r2SCAN+rVV10 shifted to the HSE06 gap predicts that Tl3PmBi2S6 (space group C2/m, monoclinic) (remark: 4f levels left out) has a calculated absorption threshold measured from the band-gap energy of 0.57 eV, a direct absorption onset at α = 10 μm⁻¹ of 2.49 eV, an optical absorption coefficient for vertical transitions at a wavelength of 589 nm of 0.82 per μm and a theoretical maximum power conversion efficiency of a 0.5 μm thick solar cell from direct absorption of 14.6 %.
r2SCAN and r2SCAN+rVV10 gives RbPt2Se3 (space group R-3m, rhombohedral) a static dielectric constant κ of 10.5.
r2SCAN meta-GGA predicts that Nb5Pt4Zn (space group P4/mmm) (remark: metallic, and in good metals electrons carry most of the heat) has a Pugh's ratio B/G of 1.95, a speed of sound (longitudinal) of 5.29 km/s, a S-wave velocity V_S of 2.92 km/s, a mean sound speed of 3.25 km/s, a θ_D of 384 K and a glass limit of κ_lat of 0.97 W m-1 K-1.
r2SCAN meta-GGA predicts that a neutral gold vacancy defect (Vac_Au) in Ba6Ag3Au (space group P21/m, monoclinic) (at the Au-rich extreme) has a defect formation energy without geometry optimisation of 1.74 eV and a change in total magnetization of -0.6 μB.
r2SCAN+rVV10 with HSE06 band edges predicts that fluorine at the tellurium position (F_Te) in AgHg2AlTe4 (space group I-42m, tetragonal) has a trap level E_t − E_v (-/+) of 0.55 eV and a trap depth E_c − E_t (-/+) of 0.42 eV.
r2SCAN+rVV10 predicts that NaNdSe2 (space group R-3m, rhombohedral) has a bulk modulus of 41 GPa.
HSE06 hybrid DFT predicts that the Y4RuNi3(110) surface (space group P4/mmm, tetragonal) (4.7-Å-thick slab) has an electronic density of states near the Fermi level (within about 0.2 eV) of 0.613 states/eV per atom.
r2SCAN+rVV10 gives amorphous H31B27C23N19 at 2.721 g/cm³ (remark: a learned potential made the glass; the glass is under strong stress; this method failed its lab check; its conductivities tend to be low) a thermal conductivity (Allen-Feldman, 100 K) of 0.439 W m-1 K-1, a thermal conductivity (Allen-Feldman, 150 K) of 0.809 W m-1 K-1, a thermal conductivity (Allen-Feldman, 200 K) of 1.16 W m-1 K-1, a thermal conductivity (Allen-Feldman, 250 K) of 1.47 W m-1 K-1, a thermal conductivity (Allen-Feldman, 400 K) of 2.11 W m-1 K-1 and a thermal conductivity (Allen-Feldman, 500 K) of 2.37 W m-1 K-1.
r2SCAN meta-GGA gives NiAu3In (space group I4mm, tetragonal) (at 5 GPa) a cell volume per atom of 16.3 Å3/atom.
GGA-PBEsol gives the (112) surface of B11 TiAu (space group P4/nmm) an E_vac − E_F of 4.21 eV.
r2SCAN meta-GGA predicts that AgZn3Al3 (space group P63/m) has an EFG tensor eigenvalue V_zz for Ag of 1.82 ×10²¹ V/m², an electric field gradient asymmetry η at the silver nucleus of 0.00, an EFG tensor eigenvalue V_zz for Zn of 1.59 ×10²¹ V/m², an electric field gradient asymmetry η at the zinc nucleus of 0.41, a Zn quadrupolar coupling magnitude of 4.68 MHz and a highest-frequency Zn NQR line of 1.36 MHz.
r2SCAN+rVV10 gives Na2NdAcTe4 (space group P2/m) a formation energy per atom of -1.61 eV atom⁻¹.
r2SCAN+D3(BJ) gives Y4Bi2Se9 (space group P-1, triclinic) a formation energy per atom of -1.58 eV atom⁻¹.
GGA-PBEsol gives tantalum monoboride (space group Cmcm, orthorhombic) (shear strain of +4.5% between the [100] and [010] directions) an electronic density of states near the Fermi level (within about 0.2 eV) of 0.207 states/eV per atom, a mean Fermi velocity ⟨v_F⟩ of 6.642 10⁵ m/s, an E_strain of 17.45 meV/atom and a σ_shear of 11.23 GPa.
r2SCAN+rVV10 shifted to the HSE06 gap gives LiUBr4 (space group C2/m, monoclinic) a n (λ = 589 nm, E at 28° to a) of 1.96, a principal refractive index at 589 nm (axis inclined 18° to c) of 1.99 and a refractive index n along [010] at λ = 589 nm of 2.14.
r2SCAN meta-GGA gives Ta2RhPd (space group I4/mmm, tetragonal) an imaginary part of the dielectric constant due to interband transitions at 3 eV of 13 and an imaginary part of the dielectric constant due to interband transitions at 5 eV of 12.
r2SCAN+rVV10 gives CaMg2SbAs (space group P3m1) (at 300 K) an a-axis κ_ph within one 100 nm crystallite of 3.3 W m-1 K-1, a b-axis lattice thermal conductivity of a single 100 nm grain of 3.3 W m-1 K-1 and a κ_L along c in a single 100 nm grain of 2.4 W m-1 K-1.
r2SCAN meta-GGA gives Ba3PtIn3Sn2 (space group P-62m, hexagonal) an imaginary part of the dielectric constant due to interband transitions at 3 eV of 11 and an imaginary part of the dielectric constant due to interband transitions at 5 eV of 5.4.
r2SCAN meta-GGA predicts that the Al3C(0001) surface (space group R-3m, rhombohedral) has a surface energy per unit area of 1.65 J m⁻².
r2SCAN meta-GGA predicts that trirutile iron tellurate has a lattice constant a of 4.627 Å, a length of lattice vector c of 9.093 Å, a density of 5.720 g cm⁻³ and an average nearest-neighbour interatomic distance of 1.942 Å. Experiment gives it a = 4.606, c = 9.092 Å (diffraction).
r2SCAN meta-GGA gives AgBiF5 (space group C2/c, monoclinic) a distance to the convex hull of 58 meV/atom, a cohesion energy of 3.37 eV atom⁻¹, a density of 5.54 g cm⁻³ and a formation energy with SOC of -1.920 eV atom⁻¹.
r2SCAN meta-GGA predicts that Rb2Cu3AcF12 (space group R-3m, rhombohedral) has a ⟨V_Bader⟩(Rb) of 26.6 Å3, a ⟨V_Bader⟩(Cu) of 8.0 Å3, a ⟨V_Bader⟩(Ac) of 19.7 Å3 and a ⟨V_Bader⟩(F) of 14.5 Å3.
r2SCAN+rVV10 gives matlockite-type barium fluorobromide (space group P4/nmm, tetragonal) a Ba-projected ⟨ω_ph⟩ of 100 cm-1, a Br-projected ⟨ω_ph⟩ of 95 cm-1 and a F-projected ⟨ω_ph⟩ of 227 cm-1.
evGW0@PBEsol predicts that GaBP2 (space group Cmmm, orthorhombic) has a calculated bandgap energy of 1.15 eV.